DFT results

According to HSE06, 3R beta-CuSCN has a calculated least direct gap of 3.67 eV, a density of 2.81 g/cm³ and an energy above competing phases of 257 meV/atom. As measured, CuSCN (phase not stated) has a density of 2843 kg/m³ (298 K). As measured, CuSCN (rhombohedral beta-CuSCN, R3m) has a smallest direct gap of 3.84 eV (film, UV-vis absorption). According to HSE06, Tl2BiP2S7 (C2/c) (on the r2SCAN+rVV10 structure) has a calculated least direct gap of 2.89 eV. At the HSE06 level, SrIrTeO6 (P-31c) shows a calculated least direct gap of 1.81 eV. At the HSE06 level, Ra2FeWO6 (I4/mmm) shows a calculated least direct gap of 2.37 eV and a calculated band gap with spin-orbit coupling of 2.35 eV. According to B3LYP, Na2O (Fm-3m) has a calculated least direct gap of 3.86 eV. At the HSE06 level, FeSeS (P2/m) shows a calculated least direct gap of 1.70 eV and a calculated band gap with spin-orbit coupling of 1.45 eV. According to r2SCAN, Sr3La4O9 (R3) has a calculated least direct gap of 3.53 eV. According to PBE0, weberite-type Sm3TaO7 (Cmcm) (remark: 4f levels left out) has a calculated least direct gap of 5.84 eV.